Simulation summary

With r2SCAN+SOC, we obtain for CuSiO$_3$ (space group R3c) a calculated bandgap of 0.0 eV. Measurements on CuSiO3 (dehydrated dioptase, R-3) find a band gap of 3.52 eV (powder, 300 K, UV-VIS reflectance).
Calculations on Sc$_4$GeTe$_4$ (space group C2/m) with r2SCAN meta-GGA (remark: without scattering by electrons) yield an aa component of the lattice thermal conductivity tensor at room temperature (BTE with r2SCAN force constants) of 3.87 W/(m·K), a phonon thermal conductivity along b at room temperature from r²SCAN Boltzmann transport calculations of 6.24 W/(m·K), a κ$_{ph}$ ∥ c (300 K, BTE, r2SCAN) of 3.80 W/(m·K), an average lattice thermal conductivity κ$_L$ at room temperature without isotope scattering (Boltzmann transport equation, r2SCAN) of 4.73 W/(m·K) and a max. principal κ$_L$ (300 K, BTE, r2SCAN) of 6.24 W/(m·K).
With r2SCAN meta-GGA, we obtain for a crystalline Mo$_3$TaN$_4$ gate on amorphous ZrO$_2$, with 7 interfacial O atoms per nm² (remark: a learned potential made the glass; this method failed its lab check) an effective work function of 5.133 eV.
Calculations on V$_4$AlSn (space group P4/mmm) with r2SCAN meta-GGA yield a ρλ product along the least favorable axis of 92.8 ×10⁻¹⁶ Ω m².
With r2SCAN meta-GGA, we obtain for LaAgOS (space group P4/nmm) a clamped-ion dielectric permittivity ε(∞) of 6.25, an ε$_0$ − ε$_∞$ of 20.2, an optical index n of 2.50, a refractive index anisotropy (Δn) of 0.079, a reflectance in the transparent region below the gap of 0.184 and an electronic part of the polarisability (α$_{el}$) of 11.4 Å³ per formula unit.
Calculations on LiNb4O6 (space group Pmmm) with r2SCAN meta-GGA yield a calculated bandgap of 0.0 eV.
With HSE06 hybrid DFT, we obtain for Li$_3$MnU$_3$S$_8$ (space group R$\bar{3}$m) a calculated minimum direct band gap of 0.67 eV.
Calculations on a neutral Sn-on-Sc antisite (12-fold site) in Sc6Sn2Ge (space group P31m) (27-atom cell, from the pure elements) with PET-MAD-S 1.6 (machine-learned potential) yield an E$_{form}$ of 0.5 eV.
Calculations on CaCdSn (space group P$\bar{6}$2m) with HSE06+SOC yield a Seebeck tensor component S$_{aa}$ at room temperature without doping of -100 μV K⁻¹, a Seebeck tensor component S$_{aa}$ at 600 K without doping of -114 μV K⁻¹, a Seebeck tensor component S$_{aa}$ at 900 K without doping of -108 μV K⁻¹, an intrinsic Seebeck coefficient along the c axis at room temperature of -25 μV K⁻¹, an intrinsic Seebeck coefficient along the c axis at 600 K of -34 μV K⁻¹ and an intrinsic Seebeck coefficient along the c axis at 900 K of -40 μV K⁻¹.
Calculations on a small electron polaron in Ag$_2$GeTe$_2$S (space group Cmc2$_1$) with r2SCAN+rVV10 (remark: no self-trapped carrier was found) yield an E$_{trap}$ of 0.00 eV.
Calculations on a H interstitial defect in ordered ZnSe$_{0.75}$S$_{0.25}$ (space group P$\bar{4}$3m) with the study of a defect (r2SCAN, against HSE06's band edges) yield a defect formation energy E$_f$ (E$_F$ at midgap, most favorable chemical potentials) of 1.83 eV.
With r2SCAN+rVV10 with HSE06 band edges, we obtain for the SiGe(110) (F$\bar{4}$3m)/Zr$_3$GeO$_8$(101) (I$\bar{4}$2m) heterojunction a valence band offset (SiGe relative to Zr$_3$GeO$_8$) of 3.79 eV and a conduction band offset (SiGe relative to Zr$_3$GeO$_8$) of -0.915 eV.